Simulation summary

## ordered Ga0.5Al0.5N [P4/mmm]
revPBE+D3(BJ) results
theoretical direct gap Eg,dir: 2.415 eV

## 2H-SnS2 [P-3m1], two-dimensional structure, 1L
rev-vdW-DF2 results
theoretical direct gap Eg,dir: 1.777 eV
experiment: bulk SnS2 (P-3m1): smallest direct gap = 2.88 eV (optical measurement)

## CuAu-ordered Ga2PAs [P-4m2]
PBEsol results
theoretical direct gap Eg,dir: 1.036 eV
experiment: GaP0.5As0.5 (alloy, F-43m): smallest direct gap = 2.04 eV (polycrystal, 1e+17 carriers per cm³, 300 K, electroreflectance)

## ordered Sn1.5GeSi0.5N4 [Pm], (001) biaxial strain, ε = +1%
PBEsol results
theoretical direct gap Eg,dir: 0.992 eV

## BiI3, two-dimensional structure
HSE06 results
theoretical direct gap Eg,dir: 3.462 eV

## ordered Mg0.5Cd0.5Se [R-3m]
PBE0@PBE results
theoretical direct gap Eg,dir: 2.300 eV

## CaCdC2O6 [R-3]
PBE+D3 results
theoretical direct gap Eg,dir: 4.399 eV

## zinc-blende AlAs [F-43m], +0.5% uniaxial strain along [001]
GW (G0W0@PBE) results
theoretical direct gap Eg,dir: 2.935 eV
experiment: unstrained AlAs (F-43m): smallest direct gap = 3.02 eV (300 K)

## antifluorite K2Te, biaxially strained by +2% in the (001) plane, cell otherwise fixed
HSE06 results
theoretical direct gap Eg,dir: 2.835 eV

## ordered Sn0.5Ge0.5Se [Pmc21]
HSE06@PBE results
theoretical direct gap Eg,dir: 1.392 eV

## 6H-SiC, biaxially strained by +2.4% in the (11-20) plane, cell otherwise fixed
HSE06@PBE results
theoretical direct gap Eg,dir: 4.061 eV
experiment: unstrained SiC (3C, F-43m): smallest direct gap = 6.0 eV (298 K)

## NaN3 [R-3m]
HSE06@PBE results
theoretical direct gap Eg,dir: 5.772 eV

## zinc-blende BeSe [F-43m], +1.2% uniaxial strain along [110]
PBE results
theoretical direct gap Eg,dir: 4.131 eV
experiment: unstrained BeSe (zincblende, F-43m): smallest direct gap = 5.5 eV (direct gap at zone centre)

## Li2O [Fm-3m], applied [001]–[110] shear of +1.5%
HSE06 results
theoretical direct gap Eg,dir: 7.115 eV

## PtS [P42/mmc], at 8 GPa
PBEsol results
theoretical direct gap Eg,dir: 0.632 eV
experiment: PtS (P42/mmc) at ambient pressure: optical gap = 0.8 eV (298 K)

## KTaO3 [Pm-3m], at a pressure of 4 GPa
AM05 results
theoretical direct gap Eg,dir: 2.725 eV
experiment: KTaO3 (Pm-3m) at ambient pressure: smallest direct gap = 4.15 eV (295 K, spectroscopic ellipsometry)

## ordered HfS0.5Se1.5 [Pm]
GLLB-SC results
theoretical direct gap Eg,dir: 1.461 eV
experiment: HfS0.5Se1.5 (alloy, P-3m1): band gap = 1.35 eV (300 K, optical absorption edge)

## B2AsSb [R3m], (11-20) biaxial strain, ε = +3%
HSE06@PBE results
theoretical direct gap Eg,dir: 1.731 eV

## HfSiC2 [P3m1], at the lattice parameters of TiSiC2
LDA results
theoretical direct gap Eg,dir: 1.289 eV

## ordered Cd0.5Zn0.5Te [P-4m2], at the lattice parameters of HgZnTe2
PBE0 results
theoretical direct gap Eg,dir: 2.485 eV

## wurtzite AlN [P63mc], (0001) biaxial strain, ε = -1%
PBE+D4 results
theoretical direct gap Eg,dir: 4.461 eV
experiment: unstrained AlN (P63mc): band gap = 6.1 eV (direct)

## fluorite CaF2
PBE results
theoretical direct gap Eg,dir: 7.449 eV
experiment: smallest direct gap = 12.1 eV (far-UV reflectance)

## Ca2PI [R-3m], (11-20) biaxial strain, ε = -1.6%
mBJ results
theoretical direct gap Eg,dir: 2.357 eV

## ordered In0.5Ga0.5N [P-4m2]
GW (G0W0@PBE) results
theoretical direct gap Eg,dir: 0.917 eV
experiment: In0.5Ga0.5N (alloy, wurtzite, P63mc): band gap = 1.75 eV (film, 295 K, optical absorption)

## anatase TiO2 [I41/amd]
revTPSS results
theoretical direct gap Eg,dir: 2.490 eV
experiment: smallest direct gap = 3.5 eV (anatase)

## antifluorite Na2Se, (110) biaxial strain, ε = +2%
GW (G0W0@PBE) results
theoretical direct gap Eg,dir: 3.460 eV

## zinc-blende InP [F-43m], -1.5% uniaxial deformation along [001]
PBE results
theoretical direct gap Eg,dir: 0.405 eV
experiment: unstrained InP (F-43m): band gap = 1.35 eV (300 K)

## ZrSiC2 [P3m1], -1.2% uniaxial deformation along [11-20]
PBEsol results
theoretical direct gap Eg,dir: 0.720 eV

## ZrPtGe [F-43m], -1% uniaxial deformation along [110]
PW91 results
theoretical direct gap Eg,dir: 1.669 eV

## AgScO2 [P63/mmc]
HSE03 results
theoretical direct gap Eg,dir: 3.976 eV

## AlSb [F-43m], +1.5% uniaxial deformation along [001]
GW (G0W0@PBE) results
theoretical direct gap Eg,dir: 2.254 eV
experiment: unstrained AlSb (zincblende, F-43m): smallest direct gap = 2.22 eV

## K2Sb2Al2O7 [P-3m1]
rev-vdW-DF2 results
theoretical direct gap Eg,dir: 3.545 eV